Experimental results

composition & method & volume of the unit cell \\
\hline
BN (hexagonal (layered), P63/mmc, 4 atoms per cell) & experiment & 36.17 Å³, or 9.04 Å³ per atom \\
CdTe (β, cubic, F-43m, Z = 4) & experiment & 272.1 Å³, or 34.01 Å³ per atom \\
CoF3 (D0_12, R-3c, hexagonal axes, Z = 6) & experiment & 296.1 Å³, or 12.34 Å³ per atom \\
TiO2 (anatase, I41/amd, Z = 4) & experiment & 136 Å³, or 11.34 Å³ per atom \\
Cr (bcc, Im-3m, 2 atoms per cell, 293 K) & experiment & 23.86 Å³, or 11.93 Å³ per atom \\
S (Pbcn, 80 atoms per cell, diffraction) & experiment & 2106 Å³, or 26.33 Å³ per atom \\
In2Ag2GeSe6 (Cc, Z = 4, diffraction) & experiment & 1133 Å³, or 25.76 Å³ per atom \\
Po (simple cubic, Pm-3m, 1 atom) & experiment & 37.26 Å³, or 37.26 Å³ per atom \\
C11H7AuIN (P-1, 42 atoms per cell, 296 K, diffraction) & experiment & 560.9 Å³, or 13.35 Å³ per atom \\
CdNiH8C6S6N8 (P21/c, Z = 2, 90 K, diffraction) & experiment & 901.4 Å³, or 15.02 Å³ per atom \\
Ta3Br7 (Cmce, Z = 8, diffraction) & experiment & 2144 Å³, or 26.80 Å³ per atom \\
LiFeW2O8 (C2/c, 48 atoms per cell, 293 K, diffraction) & experiment & 519.8 Å³, or 10.83 Å³ per atom \\
CoSn2 (I4/mcm, Z = 4, single crystal, 300 K, synchrotron single-crystal X-ray diffraction) & experiment & 220.8 Å³, or 18.40 Å³ per atom \\
H8C4SN2O (P21/c, Z = 4, 298 K, diffraction) & experiment & 658.8 Å³, or 10.29 Å³ per atom \\
Ba3LiRu2O9 (P63/mmc, 30 atoms per cell, 293 K, diffraction) & experiment & 409.6 Å³, or 13.65 Å³ per atom \\
Ba2TeO (P4/nmm, Z = 2, single crystal, 200 K, single-crystal X-ray diffraction) & experiment & 252 Å³, or 31.49 Å³ per atom \\